Calculated properties

| crystal | symmetry | theory | mean atomic volume [Å3/atom] | measured |
|---|---|---|---|---|
| SnZr3 | Pm-3m, #221 | LDA | 20.9 | SnZr3 (Pm-3n): volume = 22.31 Å³/atom (diffraction) |
| Nb8Fe7IrSb8 | F-43m | r2SCAN | 17.7 | - |
| Al14Cr | P42/mnm, #136 | r2SCAN | 15.9 | - |
| C2H12Fe2N2O10P2 | P21/c | r2SCAN+U+rVV10 | 8.4 | volume = 8.52 Å³/atom (293 K, diffraction) |